intermetallic BaMg$_{2}$PtIn (space group I4mm); r²SCAN; minimum magnesium–platinum bond distance d$_{min}$: 2.74 Å; minimum platinum–indium bond distance d$_{min}$: 2.81 Å; minimum barium–platinum bond distance d$_{min}$: 3.50 Å
intermetallic Mg$_{6}$ZnAl$_{2}$ (space group P$\bar{6}$2m); r²SCAN; density of states at the Fermi level: 0.45 per eV per atom
AgMgGaF$_{6}$ (silver magnesium gallium fluoride) (space group P$\bar{3}$1c), absolute temperature 300 K; r²SCAN; median speed of the phonons responsible for heat conduction along the easiest heat-flow direction: 1.6 km/s; median τ of heat-carrying phonons along the κ$_{max}$ direction: 4.2 ps
SrMnSi (strontium manganese silicide) (space group P4/nmm); r²SCAN+rVV10; net magnetization: 0.0 μB per atom
CaBiO2Br (space group P21/m); r²SCAN shifted to the HSE06 gap; refractive index n for 589 nm light polarised nearly normal to the b–c plane: 2.00; refractive index along the b axis at 589 nm: 2.08; n at 589 nm along the indicatrix axis 6° from the crystallographic c axis: 2.11
Eu2TeI2 (space group R-3m); r²SCAN+rVV10; Eu 5d orbital occupancy per atom: 1.3; Eu 4f orbital occupancy per atom: 7.0; occupied Eu 4f band centre relative to the VBM: -0.22 eV; Te 5s orbital occupancy per atom: 1.6; occupied Te 5s band centre relative to the VBM: -11.68 eV; Te 5p orbital occupancy per atom: 4.6
Cu$_{4}$GeP$_{8}$ (space group I4$_{1}$/a); r²SCAN; P 3p orbital occupancy per atom: 3.6; occupied P 3p band centre relative to the VBM: -4.39 eV
Bi$_{7}$Ta$_{3}$O$_{18}$ (bismuth tantalum oxide) (space group P1), Ta$_{Bi}$ center, 1a site (0.62, 0.8, 0.62), most favorable growth conditions for the defect; r²SCAN with HSE06 band edges (remark: further charges may be stable); ΔE$_{f}$(q = +2) with the Fermi energy at the VBM: -3.03 eV; ΔE$_{f}$(q = 0) with the Fermi energy at the VBM: 3.04 eV
HoNi2P2 (space group I4/mmm); r²SCAN; optical absorption per unit volume of a small spherical particle in water between 400 and 700 nm: 16 μm²/μm³; optical absorption per unit volume of a small spherical particle in water between 700 and 1350 nm: 6.0 μm²/μm³
NaScSe2O6 (space group Pnma); r²SCANh; lattice parameter along the a axis: 12.777 Å; cell parameter along the b axis: 5.479 Å; length of lattice vector c: 8.133 Å; vs measured: a = 12.807, b = 5.465, c = 8.141 Å (298 K, diffraction, on the paper's own axes)
wurtzite InSb (space group P63mc); HSE06+SOC; thermopower of the undoped material at 300 K assuming DOS-proportional scattering: -202 μV K⁻¹; thermopower of the undoped material at 600 K assuming DOS-proportional scattering: -102 μV K⁻¹; thermopower of the undoped material at 900 K assuming DOS-proportional scattering: -74 μV K⁻¹
pseudowollastonite (CaSiO$_{3}$) (space group C2/c), F$_{O}$ center, 8f position, fractional coordinates 0.15, 0.15, 0.19, synthesis conditions most favouring the defect; r²SCAN with HSE06 band edges; ΔE$_{f}$(q = +1) with the Fermi energy at the VBM: -3.16 eV; ΔE$_{f}$(q = 0) with the Fermi energy at the VBM: 2.31 eV; ΔE$_{f}$(q = -1) with the Fermi energy at the VBM: 6.81 eV